At the PET-MAD-S 1.6 (machine-learned potential) level, InBPSb (R3m) shows an elastic stiffness constant C44 of 40.93 GPa, a ν_H of 0.242, a calculated Vickers hardness (empirical relation) of 7.245 GPa, a longitudinal sound speed in the polycrystalline material of 5.153 km s⁻¹, a polycrystalline transverse sound velocity of 3.005 km s⁻¹ and a Debye characteristic temperature from elastic data of 355.5 K.

Experimentally, BN (P63mc) has a Knoop hardness of 34 GPa (wurtzite (w-BN)), a longitudinal speed of sound of 16000 m/s (wurtzite, orientational average, inelastic X-ray scattering), a transverse speed of sound of 11450 m/s, or 11.45 km/s (wurtzite, orientational average, inelastic X-ray scattering) and a Debye temperature of 1400 K (wurtzite, 300 K). Experimentally, BN (cubic, F-43m) has a Poisson's ratio of 0.15. According to PET-OMAD-S (machine-learned potential), wurtzite boron nitride has an elastic stiffness constant C44 of 313.9 GPa, a ν_H of 0.129, a calculated Vickers hardness (empirical relation) of 54.45 GPa, a longitudinal sound speed in the polycrystalline material of 15.53 km s⁻¹, a polycrystalline transverse sound velocity of 10.14 km s⁻¹ and a Debye characteristic temperature from elastic data of 1834 K.

At the PET-OMAD-S (machine-learned potential) level, Al5PtTa2 (P4/mmm) shows an elastic stiffness constant C44 of 71.78 GPa, a ν_H of 0.290, a longitudinal sound speed in the polycrystalline material of 5.119 km s⁻¹, a polycrystalline transverse sound velocity of 2.783 km s⁻¹ and a Debye characteristic temperature from elastic data of 368.6 K.

In experiments on MgAgSb (I-4c2) at ambient pressure, the longitudinal speed of sound is 3.36 km/s and the transverse speed of sound is 1.715 km/s. At the PBEsol level, half-Heusler magnesium silver antimonide (at 1.5 GPa) shows an elastic stiffness constant C44 of 36.58 GPa, a ν_H of 0.356, a longitudinal sound speed in the polycrystalline material of 4.083 km s⁻¹, a polycrystalline transverse sound velocity of 1.928 km s⁻¹ and a Debye characteristic temperature from elastic data of 230.2 K.

Experiment gives Ca (Fm-3m) a C44 of 16.3 GPa (fcc, single crystal, 295 K), a Poisson's ratio of 0.31 (polycrystal, 295 K), a longitudinal speed of sound of 4180 m/s (fcc (A1), 348 K), a transverse speed of sound of 2.21 km/s (fcc (A1), 348 K) and a Debye temperature of 229 K (compiled low-temperature limit). At the PBE level, fcc calcium metal shows an elastic stiffness constant C44 of 13.50 GPa, a ν_H of 0.302, a longitudinal sound speed in the polycrystalline material of 4.200 km s⁻¹, a polycrystalline transverse sound velocity of 2.235 km s⁻¹ and a Debye characteristic temperature from elastic data of 213.5 K.

According to r²SCAN, fluorite-type lutetium dihydride (Fm-3m) has an elastic stiffness constant C44 of 86.05 GPa, a polarization-averaged intraband plasma energy of 5.276 eV, a direction-averaged ρλ of 13.89 10⁻¹⁶ Ω m², a ν_H of 0.210, a longitudinal sound speed in the polycrystalline material of 4.487 km s⁻¹ and a polycrystalline transverse sound velocity of 2.718 km s⁻¹.

According to PET-OMAD-S (machine-learned potential), W4Ti (R-3m) has an elastic stiffness constant C44 of 92.75 GPa, a ν_H of 0.335, a longitudinal sound speed in the polycrystalline material of 4.735 km s⁻¹, a polycrystalline transverse sound velocity of 2.360 km s⁻¹ and a Debye characteristic temperature from elastic data of 315.5 K.

At the PET-OMAD-S (machine-learned potential) level, TlYSe2 (R-3m) shows an elastic stiffness constant C44 of 26.15 GPa, a ν_H of 0.268, a longitudinal sound speed in the polycrystalline material of 3.298 km s⁻¹, a polycrystalline transverse sound velocity of 1.856 km s⁻¹ and a Debye characteristic temperature from elastic data of 203.0 K.

At the PBEsol level, CSi5 (I-4m2) shows an elastic stiffness constant C44 of 85.57 GPa, a ν_H of 0.248, a calculated Vickers hardness (empirical relation) of 10.46 GPa, a longitudinal sound speed in the polycrystalline material of 8.953 km s⁻¹, a polycrystalline transverse sound velocity of 5.182 km s⁻¹ and a Debye characteristic temperature from elastic data of 674.6 K.

According to PET-OMat-S (machine-learned potential), PdAuInSb (P3m1) has an elastic stiffness constant C44 of 28.40 GPa, a ν_H of 0.398, a longitudinal sound speed in the polycrystalline material of 3.183 km s⁻¹, a polycrystalline transverse sound velocity of 1.311 km s⁻¹ and a Debye characteristic temperature from elastic data of 157.2 K.

According to PET-MAD-S 1.6 (machine-learned potential), MoHfSi (P3m1) has an elastic stiffness constant C44 of 82.79 GPa, a ν_H of 0.331, a longitudinal sound speed in the polycrystalline material of 4.802 km s⁻¹, a polycrystalline transverse sound velocity of 2.411 km s⁻¹ and a Debye characteristic temperature from elastic data of 308.8 K.

At the PET-OMAD-S (machine-learned potential) level, ordered Al0.5Ga0.5P (P-4m2) shows an elastic stiffness constant C44 of 56.50 GPa, a ν_H of 0.271, a calculated Vickers hardness (empirical relation) of 6.574 GPa, a longitudinal sound speed in the polycrystalline material of 6.537 km s⁻¹, a polycrystalline transverse sound velocity of 3.663 km s⁻¹ and a Debye characteristic temperature from elastic data of 444.9 K.

According to PBEsol, B2 TiRu has an elastic stiffness constant C44 of 93.36 GPa, a polarization-averaged intraband plasma energy of 4.970 eV, a direction-averaged ρλ of 14.53 10⁻¹⁶ Ω m², a ν_H of 0.287, a longitudinal sound speed in the polycrystalline material of 6.682 km s⁻¹ and a polycrystalline transverse sound velocity of 3.655 km s⁻¹.

In the lab, TaC (Fm-3m) shows a C44 of 153 GPa (B1, single crystal, ultrasonics), a Poisson's ratio of 0.24 (298 K) and a Debye temperature of 459 K (NaCl type, 298 K, diffraction, X-ray Debye-Waller factors). According to PBEsol, B1 tantalum(IV) carbide has an elastic stiffness constant C44 of 181.9 GPa, a ν_H of 0.229, a longitudinal sound speed in the polycrystalline material of 6.679 km s⁻¹, a polycrystalline transverse sound velocity of 3.960 km s⁻¹ and a Debye characteristic temperature from elastic data of 587.6 K.

According to PET-OMAD-S+D3(BJ) (machine-learned potential), In2SeS (R3m) has an elastic stiffness constant C44 of 18.13 GPa and a ν_H of 0.278.

In the lab, Sn (I41/amd) shows a Poisson's ratio of 0.33 (293 K, annealed), a Knoop hardness of 7.2 kgf/mm² (polycrystal, 50 g load), a longitudinal speed of sound of 3380 m/s (293 K) and a transverse speed of sound of 1.61 km/s. In the lab, Sn (white) shows a Debye temperature of 200 K (low temperature limit). At the PBEsol level, hexagonal diamond elemental tin (P63/mmc) shows an elastic stiffness constant C44 of 18.47 GPa, a ν_H of 0.272, a calculated Vickers hardness (empirical relation) of 3.441 GPa, a longitudinal sound speed in the polycrystalline material of 3.589 km s⁻¹, a polycrystalline transverse sound velocity of 2.010 km s⁻¹ and a Debye characteristic temperature from elastic data of 203.7 K.